Computed values

Q: What does r²SCAN give for Hf5ZrN6 [C2/m]?
A: The volume is 11.7 Å^3/atom.

Q: What does HISS give for a Te_Se center (site 4 of 5) in a sheet of Ga6SSe5 (substitution level 1/15) (remark: doubtful)?
A: The E_vac − E_VBM is 6.59 eV.

Q: What does r²SCAN give for Co6Sn6Ti [P6/mmm, #191]?
A: The Ti 3d contribution to N(EF) in states per eV per Ti atom is 0.49, the Co 3d contribution to N(EF) in states per eV per Co atom is 0.66, the Sn 5s contribution to N(EF) in states per eV per Sn atom is 0.010 and the Sn 5p contribution to N(EF) in states per eV per Sn atom is 0.083.

Q: What does EAM (force field) give for Ti2W5 [C2/m, #12]?
A: The lowest optical phonon frequency at Γ (imaginary shown as negative) is 110.0 cm⁻¹.

Task: estimate the r²SCAN+U result for Ba3Hf2MnO9 [P-3m1, #164].
Answer: me* 2.50 m_0

Task: estimate the r²SCAN result for Ba3Li2Si2 [Pbcm, #57].
Answer: EFG Vzz (Li) 0.33 ×10²¹ V/m², asymmetry parameter of the electric field gradient at Li 0.04, abs(CQ) for Li 0.318 MHz and frequency of the uppermost Li NQR line 0.159 MHz

Q: What does r²SCAN give for As2FeHf6 [P-62m, #189]?
A: The heat of formation is -0.63 eV atom⁻¹.

Task: estimate the r²SCAN result for KO2PaSe [P4mm, #99].
Answer: me* 15.00 m_0

Q: What does r²SCAN give for Ga2La3Zn9 [Immm, #71]?
A: The ε2 at 3 eV excluding the intraband (Drude) term is 9.5 and the ε2 at 5 eV excluding the intraband (Drude) term is 7.1.

Task: estimate the r²SCAN result for the 119Sn Mössbauer spectrum of Cu9NdSn4 [I4/mcm, #140].
Answer: isomer shift at Sn nuclei (CaSnO3 or SnO2 standard) 1.56 mm/s, ΔEQ(Sn) -0.97 mm/s, EFG Vzz (Sn) 11.2 ×10²¹ V/m² and asymmetry parameter of the electric field gradient at Sn 0.47

Task: estimate the r²SCAN result for Bi2SiTi4 [I4/mcm, #140].
Answer: D(EF) 0.94 per eV per atom

Task: estimate the r²SCAN+rVV10 result for C18H12N2O4 [P-1].
Answer: elastic tensor component C44 3.6 GPa, elastic tensor component C55 7.9 GPa, elastic tensor component C66 3.2 GPa, elastic tensor component C14 1.4 GPa, elastic tensor component C15 0.0 GPa and elastic tensor component C16 0.3 GPa

Task: estimate the HSE06 result for C20H19Br [Pc, #7].
Answer: calculated minimum direct energy gap 3.85 eV and calculated energy gap including spin-orbit interaction 3.83 eV

Task: estimate the r²SCAN result for Cu2S3Sn [Cmc2_1, #36].
Answer: Fermi-level DOS including spin-orbit effects 0.003 per eV per atom

Task: estimate the HSE12s result for Rh2TiY [P4/mmm, #123].
Answer: electronic DOS in a window of about ±0.2 eV centered on the Fermi energy 0.524 states/eV per atom and ⟨vF⟩ 4.245 10⁵ m/s

Task: estimate the r²SCAN result for AcAl3O7Sr [Cmm2, #35].
Answer: Sr root mean square displacement (1D RMSD) at 0 K 0.040 Å, Al root mean square displacement (1D RMSD) at 0 K 0.043 Å, Ac root mean square displacement (1D RMSD) at 0 K 0.030 Å and O root mean square displacement (1D RMSD) at 0 K 0.057 Å

Task: estimate the r²SCAN result for AgNa3O2 [Ibam, #72].
Answer: volume 14.4 Å^3/atom
In the lab, it shows a volume of 14.68 Å³/atom (diffraction).

Task: estimate the r²SCAN+rVV10 result for C4NbTh3 [Pm-3m, #221].
Answer: volume 17.0 Å^3/atom

Q: What does r²SCAN+rVV10 give for RbSc3S4 [P63/mmc]?
A: The net magnetization is 0.00 μB/atom.

Q: What does r²SCAN+rVV10 give for pyrite-type CdSe2 (300 K)?
A: The median free path ℓ of the phonons that carry heat is 26 nm, the κ-weighted median phonon speed is 1.8 km/s and the median phonon scattering time for heat-carrying modes is 14 ps.

Q: What does r²SCAN give for Sc3TeSe2 [Immm]?
A: The bulk modulus B0 is 79 GPa.

Task: estimate the r²SCAN+rVV10 result for CsCdPbAs2 [C2/m].
Answer: energy above the hull (EAH) 35 meV per atom, cohesive energy per atom 2.63 eV atom⁻¹, mass density 6.51 g/cm³ and energy of formation including the spin-orbit interaction -0.350 eV atom⁻¹

Q: What does HSE06 give for Ag4F7K [Cm, #8]?
A: The calculated bandgap is 2.09 eV.

Task: estimate the r²SCAN result for In3CrNi2O6 [C2/m].
Answer: average bond length from Cr to its 6 closest atoms 1.963 Å and average bond length from Ni to its 6 closest atoms 1.996 Å